Calculated properties

Task: estimate the PBEsol result for SnCdMg₄O₆ [P3̄m1].
Answer: computed band gap 0.7 eV

Task: estimate the PBEsol+D3 result for wurtzite GaSb [P6₃mc].
Answer: lowest optical phonon at the zone centre (negative if imaginary) 33.77 cm⁻¹

Q: What does HSE06@PBE give for cubic CsGeBr₃ [Pm3̄m] (on the lattice of CsCdBr3)?
A: The computed band gap is 0.9 eV.

Task: estimate the RPBE result for the (110) facet of Cr [Im3̄m] (4.0 Å film) (remark: doubtful).
Answer: computed band gap 0.0 eV
As measured, bulk Cr (Im-3m) has a band gap of 0 eV (a metal, no gap).

Q: What does an independent-particle absorption spectrum (r2SCAN+rVV10, shifted to HSE06's gap) give for Zn₄SbBr₅ [Pmm2]?
A: The birefringence at 589 nm is 0.032, the refractive index at 589 nm is 2.25 and the computed height of the onset of absorption above the band gap is 1.88 eV.

Q: What does PBEsol give for Be [P6₃/mmc] (remark: doubtful)?
A: The density of states within about 0.2 eV of the Fermi level is 0.059 states/eV per atom.

Task: estimate the r2SCAN result for BaRh3Pb2 [P6/mmm].
Answer: density 10.71 g/cm³, energy above competing phases 36 meV/atom, cohesive energy 4.31 eV/atom and states at Fermi level 0.38 per eV per atom

Task: estimate the VASP (PBEsol with hybrid band edges) result for CdTe grown at 1000 °C (anion share 0.8) with Na at a doping level of 10^16.75 cm⁻³.
Answer: log10 of the holes per cm³ 17.41, acceptor level 0.0498 eV, log10 of the solubility per cm³ 20.75 and supersaturation -0.891 eV

Task: estimate the PBEsol result for Sc2InN3 [I4/mmm].
Answer: elastic constant C33 336.9 GPa, elastic constant C44 138.0 GPa, Poisson's ratio (Hill average) 0.229, longitudinal speed of sound in a polycrystal 8.005 km/s, transverse speed of sound in a polycrystal 4.748 km/s and elastic Debye temperature 690.9 K

Q: What does WC give for B₂AlP₂As [P3m1]?
A: The density of states within about 0.2 eV of the Fermi level is 0.228 states/eV per atom.

Task: estimate the vdW-DF3-opt2 result for PbGe3Te4 [R3m].
Answer: volume 29 Å³/atom

Task: estimate the r2SCAN result for LaRh2In3 [P6/mmm].
Answer: magnetic moment 0.0 μB/atom